As4CoNi3Y2 (P-4m2); DFT-r2SCAN; energy above hull (E_hull) 65 meV atom⁻¹; cohesive energy Ec 4.65 eV/atom; N(EF) 0.24 per eV per atom; unrenormalised electronic heat capacity coefficient 5.6 mJ/(mol K²); density 7.44 g/cm³
In2NTi6 (Fm-3m); PBEsol+DMFT; Sommerfeld coefficient γ 52.281 mJ/(mol K²)
CoFe4PtSi2 (P-4m2); DFT-r2SCAN; energy above hull (E_hull) 37 meV atom⁻¹; cohesive energy Ec 5.13 eV/atom; N(EF) 0.21 per eV per atom; unrenormalised electronic heat capacity coefficient 3.92 mJ/(mol K²); density 9.44 g/cm³; SOC-corrected formation energy -0.325 eV/atom
B2Co3Sm (P6/mmm); PBEsol+DMFT; Sommerfeld coefficient γ 9.834 mJ/(mol K²)
orthorhombic LaFeO3 (Pnma); r2SCAN+U; isochoric heat capacity CV at T = 50 K 16.5 J/(mol K); isochoric heat capacity CV at T = 100 K 45.0 J/(mol K); isochoric heat capacity CV at T = 200 K 84.0 J/(mol K); isochoric heat capacity CV at T = 298 K 102.0 J/(mol K); isochoric heat capacity CV at T = 600 K 118.0 J/(mol K); isochoric heat capacity CV at T = 1000 K 122.0 J/(mol K)
Ag2Ti (P4/nmm); PBEsol+DMFT; Sommerfeld coefficient γ 5.040 mJ/(mol K²)
Fe3Sn4 (C2/m); DFT-r2SCAN; energy above hull (E_hull) 117 meV atom⁻¹; cohesive energy Ec 3.75 eV/atom; N(EF) 0.48 per eV per atom; unrenormalised electronic heat capacity coefficient 7.98 mJ/(mol K²); density 8.00 g/cm³; SOC-corrected formation energy 0.118 eV/atom
CuMg2Zn (Cmcm); DFT-r2SCAN; energy above hull (E_hull) 23 meV atom⁻¹; cohesive energy Ec 2.33 eV/atom; N(EF) 0.23 per eV per atom; unrenormalised electronic heat capacity coefficient 2.20 mJ/(mol K²); density 4.46 g/cm³
BCuS2 (P2_1); PET-OMAD-S (machine-learned potential); lowest zone-centre optic mode frequency (negative when imaginary) 93.83 cm⁻¹; mean coefficient of linear thermal expansion at T = 300 K 15.02 ppm/°C; Grüneisen constant γ at 300 K 1.429; molar heat capacity at constant pressure and 300 K 80.64 J/(mol K); S at 298.15 K 91.60 J/(mol K)
CaN2Ta (R-3m); DFT-r2SCAN; energy above hull (E_hull) 16 meV atom⁻¹; cohesive energy Ec 6.34 eV/atom; N(EF) 0.31 per eV per atom; unrenormalised electronic heat capacity coefficient 2.88 mJ/(mol K²); density 8.61 g/cm³; SOC-corrected formation energy -1.428 eV/atom; vs measured: formation enthalpy -643.7 kJ/mol (powder, high-temperature oxide melt drop solution calorimetry)
GaZr2NbO8 (I-42m); r2SCAN, harmonic; ω_upper/ω_lower of the lowest phonon gap (r2SCAN, 1 if none) 1; r2SCAN ZPE 71.1 meV atom⁻¹; r²SCAN-calculated S_vib at 298 K 214 J/(mol K)
a-La–Al–Ta–O (21.6 at.% La, 15.7 at.% Al, 2 at.% Ta and 60.8 at.% O); r2SCAN+rVV10 (remark: a learned potential made the glass); vibrational contribution to the entropy at 300 K 2.57 k_B per atom; ZPE 66.9 meV atom⁻¹
O8Pt3Sn (C2/m); DFT-PBEsol; mean coefficient of linear thermal expansion at T = 300 K 5.289 ppm/°C; Grüneisen constant γ at 300 K 1.211; molar heat capacity at constant pressure and 300 K 216.4 J/(mol K); S at 298.15 K 204.1 J/(mol K)
CeLa2N4Tb (P2/m); DFT-r2SCAN; energy above hull (E_hull) 20 meV atom⁻¹; N(EF) 0.41 per eV per atom; unrenormalised electronic heat capacity coefficient 7.76 mJ/(mol K²); density 7.80 g/cm³
SrCaTe2 (R-3m); r2SCAN+rVV10; isochoric heat capacity CV at T = 50 K 47.6 J/(mol K); isochoric heat capacity CV at T = 100 K 79.6 J/(mol K); isochoric heat capacity CV at T = 200 K 94.0 J/(mol K); isochoric heat capacity CV at T = 298 K 97.2 J/(mol K); isochoric heat capacity CV at T = 600 K 99.2 J/(mol K); isochoric heat capacity CV at T = 1000 K 99.6 J/(mol K)
a-GeSbTeSe (atomic ratio Ge:Sb:Te:Se = 20:38:23:19); r2SCAN+rVV10 (remark: a learned potential made the glass); vibrational contribution to the entropy at 300 K 5.52 k_B per atom; ZPE 20.9 meV atom⁻¹
BaYZrPdAu (I4/mmm); PET-MAD, harmonic, on a structure that the potential relaxed and DFT didn't; ω_upper/ω_lower of the lowest phonon gap (MLIP, 1 if none) 1; vibrational zero-point energy calculated with a machine learning force field 16.7 meV atom⁻¹; vibrational entropy at 298 K from a machine-learning potential 250.5 J/(mol K)
ordered SrBr1.5Cl0.5 (P-4m2); PET-OMAD-S (machine-learned potential); mean coefficient of linear thermal expansion at T = 300 K 27.79 ppm/°C; Grüneisen constant γ at 300 K 2.061; molar heat capacity at constant pressure and 300 K 77.10 J/(mol K); S at 298.15 K 137.64 J/(mol K)
NRhSr2Zn (P4/mmm); DFT-r2SCAN; energy above hull (E_hull) 102 meV atom⁻¹; cohesive energy Ec 3.54 eV/atom; N(EF) 0.35 per eV per atom; unrenormalised electronic heat capacity coefficient 4.15 mJ/(mol K²); density 5.39 g/cm³
spinel Cr2CuSe4; DFT-r2SCAN; energy above hull (E_hull) 0.0 meV atom⁻¹; cohesive energy Ec 3.71 eV/atom; N(EF) 0.34 per eV per atom; unrenormalised electronic heat capacity coefficient 5.53 mJ/(mol K²); density 5.75 g/cm³; vs measured: density 5.818 g/cm³ (spinel, ceramic, X-ray density)
Pd2Co3Ni2 (R3m); PBEsol+DMFT; Sommerfeld coefficient γ 210.98 mJ/(mol K²)
CoO2 (Pbcn); r2SCAN, quasi-harmonic to first order, at constant pressure, with the electrons' part, if any; constant-pressure heat capacity Cp at 300 K computed with the r2SCAN functional 51.3 J/(mol K)
Br2CeGa2Y (P3m1); r2SCAN+rVV10; energy above hull (E_hull) 4 meV atom⁻¹; cohesive energy Ec 4.37 eV/atom; N(EF) 0.10 per eV per atom; unrenormalised electronic heat capacity coefficient 1.38 mJ/(mol K²); density 5.41 g/cm³
CoCr4MgO8 (I-4m2); r2SCAN+U; isochoric heat capacity CV at T = 50 K 15 J/(mol K); isochoric heat capacity CV at T = 100 K 67 J/(mol K); isochoric heat capacity CV at T = 200 K 181 J/(mol K); isochoric heat capacity CV at T = 298 K 249 J/(mol K); isochoric heat capacity CV at T = 600 K 319 J/(mol K); isochoric heat capacity CV at T = 1000 K 337 J/(mol K)
Ca5Sn3 (P63/mcm); DFT-r2SCAN; energy above hull (E_hull) 47 meV atom⁻¹; cohesive energy Ec 3.24 eV/atom; N(EF) 0.76 per eV per atom; unrenormalised electronic heat capacity coefficient 14.40 mJ/(mol K²); density 3.58 g/cm³; SOC-corrected formation energy -0.719 eV/atom
La3Zn3Sn2 (Cmcm); DFT-r2SCAN; energy above hull (E_hull) 82 meV atom⁻¹; cohesive energy Ec 3.45 eV/atom; N(EF) 0.59 per eV per atom; unrenormalised electronic heat capacity coefficient 11.20 mJ/(mol K²); density 6.45 g/cm³; SOC-corrected formation energy -0.609 eV/atom
1T-LiTiS2 (P-3m1); DFT-r2SCAN; energy above hull (E_hull) 0.0 meV atom⁻¹; cohesive energy Ec 4.68 eV/atom; N(EF) 0.31 per eV per atom; unrenormalised electronic heat capacity coefficient 2.96 mJ/(mol K²); density 3.06 g/cm³
Ca2La (Cm); DFT-r2SCAN; energy above hull (E_hull) 27 meV atom⁻¹; cohesive energy Ec 2.67 eV/atom; N(EF) 0.70 per eV per atom; unrenormalised electronic heat capacity coefficient 4.92 mJ/(mol K²); density 2.92 g/cm³
Ba4ORh (Cmcm); DFT-r2SCAN; energy above hull (E_hull) 106 meV atom⁻¹; cohesive energy Ec 3.70 eV/atom; N(EF) 0.50 per eV per atom; unrenormalised electronic heat capacity coefficient 7.02 mJ/(mol K²); density 4.80 g/cm³
CoFe3Nb2 (P6_3/mmc); DFT-r2SCAN; energy above hull (E_hull) 52 meV atom⁻¹; cohesive energy Ec 5.31 eV/atom; N(EF) 1.12 per eV per atom; unrenormalised electronic heat capacity coefficient 15.84 mJ/(mol K²); density 8.40 g/cm³
Au3Ba2Sr (P-3m1); DFT-r2SCAN; energy above hull (E_hull) 45 meV atom⁻¹; cohesive energy Ec 3.44 eV/atom; N(EF) 0.72 per eV per atom; unrenormalised electronic heat capacity coefficient 10.20 mJ/(mol K²); density 8.67 g/cm³; SOC-corrected formation energy -0.743 eV/atom
CoI5Rb2 (I4mm); r2SCAN+U+rVV10; energy above hull (E_hull) 103 meV atom⁻¹; N(EF) 0.09 per eV per atom; unrenormalised electronic heat capacity coefficient 1.76 mJ/(mol K²); density 4.28 g/cm³; SOC-corrected formation energy -0.882 eV/atom